Calculated properties

r²SCAN+U run on KCrHfO4 (space group Pm) finished: largest local moment = 2.47 μ_B, saturation magnetization = 0.00 T, magnetic energy difference ΔE = E_other − E_FM (lowest-energy other order) = -1.5 meV per magnetic atom
r²SCAN run on Li5Sn (space group Cmcm) finished: largest local moment = 0.11 μ_B, saturation magnetization = 0.10 T, magnitude of the spin polarisation P at the Fermi energy = 18 %, magnetic energy difference ΔE = E_other − E_FM (lowest-energy other order) = 14 meV per magnetic atom
r²SCAN+U run on AlCrV2O6 (space group R3) finished: largest local moment = 2.41 μ_B, saturation magnetization = 0.00 T, magnetic energy difference ΔE = E_other − E_FM (lowest-energy other order) = -11 meV per magnetic atom
PBE run on Ba2MnNbO6 (space group I4/mmm) finished: largest local moment = 3.09 μ_B, saturation magnetization = 0.00 T, magnetic energy difference ΔE = E_other − E_FM (lowest-energy other order) = -23.8 meV per magnetic atom
r²SCAN run on Ba4AlSi3 (space group C2/m) (remark: the magnetic order is undecided) finished: largest local moment = 0.05 μ_B, saturation magnetization = 0.02 T, magnitude of the spin polarisation P at the Fermi energy = 20 %
r²SCAN run on Mn2AsF (space group P-6m2) finished: largest local moment = 4.11 μ_B, saturation magnetization = 0.00 T, magnitude of the spin polarisation P at the Fermi energy = 0.0 %, magnetic energy difference ΔE = E_other − E_FM (lowest-energy other order) = -128 meV per magnetic atom
r²SCAN+U run on cesium peroxide (CsO) (space group I4/mmm) finished: largest local moment = 0.90 μ_B, saturation magnetization = 0.00 T, magnetic energy difference ΔE = E_other − E_FM (lowest-energy other order) = -40 meV per magnetic atom
r²SCAN+rVV10 run on MnNiSi (space group Pnma) finished: largest local moment = 3.12 μ_B, saturation magnetization = 0.99 T, magnitude of the spin polarisation P at the Fermi energy = 1 %, magnetic energy difference ΔE = E_other − E_FM (lowest-energy other order) = 58 meV per magnetic atom [measured: net moment = 0.873 μB/atom]
r²SCAN+rVV10 run on RbCrMo2O8 (space group P-3) (remark: the magnetic order is undecided) finished: largest local moment = 2.34 μ_B, saturation magnetization = 0.18 T, magnetic energy difference ΔE = E_other − E_FM (lowest-energy other order) = 0.0 meV per magnetic atom
r²SCAN+U+rVV10 run on CsMnF4 (space group P4/mbm) finished: largest local moment = 3.25 μ_B, saturation magnetization = 0.00 T, magnetic energy difference ΔE = E_other − E_FM (lowest-energy other order) = -7 meV per magnetic atom [measured: CsMnF4 (P4/n): ordered moment = 4 μB (for Mn, 2.2 K, neutron powder diffraction)]
r²SCAN+U run on RbTi2F7 (space group P4/mmm) finished: largest local moment = 0.69 μ_B, saturation magnetization = 0.00 T, magnetic energy difference ΔE = E_other − E_FM (lowest-energy other order) = -24 meV per magnetic atom
r²SCAN run on SrLa3Cu4O12 (space group Im-3) finished: largest local moment = 0.40 μ_B, saturation magnetization = 0.00 T, magnitude of the spin polarisation P at the Fermi energy = 0.0 %, magnetic energy difference ΔE = E_other − E_FM (lowest-energy other order) = -8.9 meV per magnetic atom
r²SCAN+rVV10 run on Cr3TeBr6Cl (space group P3m1) (remark: the magnetic order is undecided) finished: largest local moment = 2.96 μ_B, saturation magnetization = 0.37 T, magnetic energy difference ΔE = E_other − E_FM (lowest-energy other order) = 0.1 meV per magnetic atom
PBE run on iron(II) molybdate (FeMoO4) (space group F-43m) finished: largest local moment = 3.19 μ_B, saturation magnetization = 0.30 T, magnitude of the spin polarisation P at the Fermi energy = 100 %, magnetic energy difference ΔE = E_other − E_FM (lowest-energy other order) = 39 meV per magnetic atom
r²SCAN run on Fe2AlB2 (space group Cmmm) finished: largest local moment = 1.56 μ_B, saturation magnetization = 0.77 T, magnitude of the spin polarisation P at the Fermi energy = 77 %, magnetic energy difference ΔE = E_other − E_FM (lowest-energy other order) = 14.7 meV per magnetic atom [measured: ordered moment = 1.3 μB (for Fe, at 8 K, by neutron diffraction, on a powder), saturation moment per atom = 0.48 μB (2 K, saturation magnetisation)]
r²SCAN run on Bi2CoFeO6 (space group P4mm) finished: largest local moment = 3.58 μ_B, saturation magnetization = 0.09 T, magnetic energy difference ΔE = E_other − E_FM (lowest-energy other order) = -193 meV per magnetic atom